- In1 Mg1 O6 Sc1 Si1 in R3: BEEF-vdW enthalpy of formation -2.62 eV per atom
- F2 N2 Pd1 in C2/m: HSE06 hybrid DFT computed direct gap Eg^dir 3.29 eV, computed band gap with SOC 3.03 eV
- Cl2 Cu3 O8 Pb1 V2 in Ibam: r2SCAN meta-GGA me* 5.40 m_e
- BaYAgTeSe2 in Cmcm: r2SCAN+rVV10 n(Ag 4d) per atom summed over filled states 9.8, VBM-referenced center of mass of the occupied Ag 4d partial DOS -4.35 eV, n(Ba 5p) per atom summed over filled states 6.0, VBM-referenced center of mass of the occupied Ba 5p partial DOS -13.39 eV, n(Y 4d) per atom summed over filled states 1.8, n(Te 5s) per atom summed over filled states 1.8
- calcite (calcium carbonate), biaxially strained by +2.25% in the (10-10) plane: DFT-LDA average volume per atom 11.9 Å³ per atom; vs experiment: unstrained CaCO3 (R-3c): volume = 12.24 Å³/atom (diffraction)
- Ca4 Ir1 O6 in R-3c, Si on the O site (Si_O), 1 out of 24: r2SCAN+rVV10 total magnetic moment per cell 2 μ_B, maximum spin magnetic moment on a single atom 0.424 μ_B
- O4 Ru2 Zn1 in P41212: r2SCAN meta-GGA enthalpy of formation -1.13 eV per atom
- Ge1 O4 Ti1 in Cmmm, neutral O vacancy defect (Vac_O), Wyckoff position 4h (0.2, 0, 0.5), in the O-rich limit: r2SCAN meta-GGA formation energy without structural relaxation 5.91 eV
- Ge1 K1 O5 Ta1 in P-1: r2SCAN meta-GGA modulus of rigidity (G) 56 GPa, elastic modulus (E) 135 GPa
- C5H8LiNO4 in P1: r2SCAN meta-GGA refractive index for light polarized at θ = 10° from z and φ = 21° from x 1.537, refractive index for light polarized at θ = 85° from z and φ = −99° from x 1.610, refractive index for light polarized at θ = 82° from z and φ = 170° from x 1.631
- Br3 Cl4 Cs4 I1 Pb2 in Amm2: MACE-MPA-0 (machine-learned potential) average volume per atom 43.9 Å³ per atom
- BaCaSn3 in Cmce: r2SCAN meta-GGA bulk elastic modulus 34 GPa
- Ca6MgGa2 in Immm: r2SCAN meta-GGA ρλ figure of merit along the worst transport axis 46.7 ×10⁻¹⁶ Ω m², transport spin polarisation 83 %
- Bi2 O10 Te2 W1 in C2/c: r2SCAN+rVV10 principal component of the electric field gradient at the tellurium site -50.0 ×10²¹ V/m², tellurium electric field gradient (EFG) asymmetry parameter 0.04
- O7 Ti2 Zn3 in Cmc21, temp. 300 K: r2SCAN meta-GGA frequency ω at which the normalized cumulative κL of 100 nm grains reaches 50% 75 cm⁻¹, frequency ω at which the normalized cumulative κL of 100 nm grains reaches 90% 282 cm⁻¹
- Mg5 Zr4 in I4/mmm, +2% equibiaxial strain in (110), other strain components zero: r2SCAN meta-GGA average DOS within approximately ±0.2 eV of the Fermi level 0.618 states/eV per atom, energy difference ΔE with respect to the unstrained lattice 7.429 meV/atom, half-trace of the in-plane stress tensor (compression negative) 2.529 GPa